According to r2SCAN+rVV10 and r2SCAN, TiP2Se6 (space group R3, no. 146) has an electron Frohlich coupling of 0.979, an electron polaron binding of 32 meV, an electron polaron mass of 2.8 m_e and a mean longitudinal polar phonon of 32 meV.
At the r2SCAN meta-GGA level, WP2 (space group C2/m, no. 12) shows a lattice constant a of 8.483 Å, a lattice constant b of 3.190 Å and a lattice constant c of 7.475 Å. In experiments on WP2 (C2/m), a = 8.49, b = 3.162, c = 7.456 Å (alpha, monoclinic OsGe2-type, single crystal, single-crystal X-ray diffraction, on the paper's own axes).
According to r2SCAN meta-GGA, Sr11(CN2)2N6 (space group P42/mnm, no. 136) has an electrons per atom (filled shells, C 2p) of 2.0, a band centre from the valence band top (filled shells, C 2p) of -6.98 eV, an electrons per atom (filled shells, N 2p) of 4.5 and a band centre from the valence band top (filled shells, N 2p) of -1.89 eV.
According to r2SCAN meta-GGA, HfZrIr2 (space group Cmcm) has a nearest neighbours (Hf–Ir) of 2.68 Å and a nearest neighbours (Zr–Ir) of 2.70 Å.
According to r2SCAN meta-GGA, Sc3Se (space group Pnma, no. 62) has a formation energy of -0.89 eV per atom.
According to r2SCAN+rVV10, SrLaGa3 (space group Cmcm) (no spin) has a density of 5.51 g/cm³, a cohesive energy of 3.67 eV/atom and a states at Fermi level of 0.667 per eV per atom.
At the r2SCAN meta-GGA level, La3Ni7Au2 (space group R-3m, no. 166) shows a reflectance (450 nm) of 53 %, a reflectance (550 nm) of 54 %, a reflectance (633 nm) of 58 % and a reflectance (650 nm) of 58 %.
At the r2SCAN meta-GGA level, BaCu2O2 (space group I41/amd) shows a volume of 16.5 Å³ per atom. When it is measured, the volume is 16.48 Å³/atom (diffraction).
According to r2SCAN meta-GGA, LaMg3Pd2 (space group P6/mmm) has a magnetisation of 0.044 T and a spin polarisation at Fermi level of 4 %.
At the r2SCAN+rVV10 level, ordered Hf0.5Ti0.5S3 (space group Pm, no. 6) shows an elastic constant (C11) of 116 GPa, an elastic constant (C12) of 22.9 GPa, an elastic constant (C13) of 10.9 GPa, an elastic constant (C22) of 171 GPa, an elastic constant (C23) of 17.8 GPa and an elastic constant (C33) of 55.8 GPa.
According to r2SCAN+rVV10, MgSb2Te4 (space group R-3m) has an electrons per atom (filled shells, Sb 5s) of 1.9, a band centre from the valence band top (filled shells, Sb 5s) of -9.10 eV, an electrons per atom (filled shells, Sb 5p) of 2.7, an electrons per atom (filled shells, Te 5s) of 1.9, a band centre from the valence band top (filled shells, Te 5s) of -11.32 eV and an electrons per atom (filled shells, Te 5p) of 4.5.
According to r2SCAN+rVV10, Na3Ba3BiAs2 (space group P-62m, no. 189) has a nearest neighbours (Na–As) of 3.13 Å, a nearest neighbours (Na–Bi) of 3.20 Å and a nearest neighbours (Ba–As) of 3.45 Å.
According to HSE06 hybrid DFT, V3Mn (space group Cmmm, no. 65) has a calculated band gap of 0.00 eV.
According to r2SCAN meta-GGA, LiScPaS4 (space group Imma) has a site moments (Pa) of 0.90 μB.
According to HSE06 hybrid DFT, the (100) surface of CuAuF4 (space group P-1) (ending in half a plane of Cu over F, from the bulk band edges) has a surface ionization energy of 7.94 eV.
At the r2SCAN meta-GGA level, a vacancy of O next to a vacancy of Ti in anatase TiO2 (space group I41/amd) (remark: the host may rearrange around v_O–v_Ti(+1); the host may rearrange around v_Ti(-1)) shows a binding energy (positive if they attract) (v_O(+2) + v_Ti(-1) → v_O–v_Ti(+1)) of 1.27 eV.
According to r2SCAN+rVV10, amorphous Al2O3-doped ZrO2 (8.7 mol% Al2O3) (remark: a learned potential made the glass) has a harmonic heat capacity (100 K) of 0.179 J/(g K), a harmonic heat capacity (150 K) of 0.287 J/(g K), a harmonic heat capacity (200 K) of 0.374 J/(g K), a harmonic heat capacity (250 K) of 0.438 J/(g K), a harmonic heat capacity (300 K) of 0.485 J/(g K) and a harmonic heat capacity (400 K) of 0.545 J/(g K).
At the r2SCAN meta-GGA level, CeGa2Al2 (space group I4/mmm) shows an electrons per atom (filled shells, Ce 5d) of 2.2, a band centre from the Fermi level (filled shells, Ce 5d) of -2.50 eV, an electrons per atom (filled shells, Ce 4f) of 1.2, a band centre from the Fermi level (filled shells, Ce 4f) of -0.31 eV, an electrons per atom (filled shells, Ga 4s) of 1.0 and a band centre from the Fermi level (filled shells, Ga 4s) of -7.09 eV.
At the r2SCAN meta-GGA level, CaY2Cu (space group P4/mmm) shows a density of states within about 0.4 eV of the Fermi level of 1.032 states/eV per atom.
At the r2SCAN meta-GGA level, Rb2Zn2TeO6 (space group C2/m) shows a volume of 14.9 Å³ per atom.
According to r2SCAN meta-GGA, Zr5Zn (space group P4/mmm, no. 123) has a formation energy of -0.06 eV per atom.
According to r2SCAN+rVV10, Cl_{S} in Al2SSe2 (space group I41md, no. 109) (substituted fraction x = 1/6) has a substitution energy of 1.55 eV.
According to r2SCAN shifted to the HSE06 gap, SrEuSi2N4 (space group I-4, no. 82) has a refractive index at long wavelengths of 2.16, an electronic permittivity of 4.66, a refractive index at 589 nm of 2.23, a birefringence at long wavelengths of 0.065, a birefringence at 589 nm of 0.078 and a Abbe number of 17.
According to MS0, VNi2Ga (space group P4/mmm, no. 123) (remark: doubtful: it includes the strain energy of another functional's geometry) has a formation energy of -0.30 eV per atom.